1. monoclinic KO₃Cl (P2₁/m): HSE06@PBE theoretical smallest direct gap 7.153 eV; vs measured: band gap 8.0 eV (reflection and photoemission yield spectra)